Simulation summary

compound; symmetry; system; method; remark; result; measured
GdNiP; P63/mmc; -; DFT (r2SCAN); -; "resistivity times mean free path along worst axis 40.7 ×10⁻¹⁶ Ω m²; spin polarisation of current 20 %"; -
Ti3Ga2Sn; Cmmm, No. 65; -; DFT (r2SCAN); -; "shear modulus 68.4 GPa; Young's modulus 170 GPa; Poisson ratio 0.25; density 6.65 g/cm³; hydrostatic bulk modulus 111 GPa; universal anisotropy index 0.75"; -
La2Cu15Al2; R-3m, No. 166; -; DFT (r2SCAN); -; states at the Fermi level 0.55 per eV per atom; -
LiAc2TcO6; P21/c, No. 14; -; hybrid DFT (HSE06); -; computed least direct gap 1.66 eV; -
KTP-type RbTiPO5; -; at 2.5 GPa; DFT (r2SCAN); without LO-TO splitting; top optical phonon 1131 cm-1; -
Zn2MnAl3S8; R-3m; -; DFT (r2SCAN); -; net moment 0.29 μB/atom; -
Ni2Cd3; P-3m1; -; PET-OMat-S (machine-learned potential); -; lowest optical phonon at the zone centre (negative if imaginary) 84.22 cm⁻¹; -
Cs3RbHg2Cl8; P-3m1; -; r²SCAN+rVV10; -; "electron mass (in the ab plane) 0.64 m_e; electron mass (along c) 0.68 m_e"; -
Li2ZnSnSe4; Pc, No. 7; Sn_Zn; hybrid DFT (HSE06); -; "transition level above valence band (+2/+1) 1.27 eV; transition level below conduction band (+2/+1) 1.30 eV; transition level above valence band (+1/0) 1.46 eV; transition level below conduction band (+1/0) 1.12 eV; transition level above valence band (0/-1) 2.56 eV; transition level below conduction band (0/-1) 0.02 eV"; -
epsilon-bismuth oxide; Pccn, No. 56; +1.5% biaxial strain in the (100) plane; DFT (r2SCAN); -; "lowest optical phonon at the zone centre (negative if imaginary) 31.13 cm⁻¹; mean electronic relative permittivity 5.096; long-wavelength refractive index (mean over directions) 2.257"; unstrained Bi2O3 (α, P21/c): refractive index 2.43 (at 589 nm)
zinc telluride; -; -; DFT (PBEsol); without LO-TO splitting; top optical phonon 181 cm-1; highest zone-centre phonon 177 cm⁻¹ (zinc blende, single crystal, 300 K, off-resonance Raman)
SrAgAuGa2; Imm2, No. 44; -; DFT (r2SCAN); -; "states at the Fermi level per eV per atom of its element (Sr 4d) 0.37; states at the Fermi level per eV per atom of its element (Ag 4d) 0.067; states at the Fermi level per eV per atom of its element (Au 5d) 0.075; states at the Fermi level per eV per atom of its element (Ga 4s) 0.048; states at the Fermi level per eV per atom of its element (Ga 4p) 0.41"; -
Nb3S4; P63/m, No. 176; -; DFT (r2SCAN); -; "mean phonon frequency (Nb) 181 cm-1; mean phonon frequency (S) 296 cm-1"; -
CaMg2Au2; I4/mmm; -; DFT (r2SCAN); -; "permittivity at 633 nm (ε1) -14; permittivity at 633 nm (ε2) 13"; -
Ba2AuAs; Fm-3m, No. 225; -; SevenNet-0 (machine-learned potential); -; energy of formation -0.97 eV/atom; -
calcium manganese germanium garnet; I41/a, No. 88; -; r²SCAN+U; -; distance to the next valence band of its spin 0.00 eV; -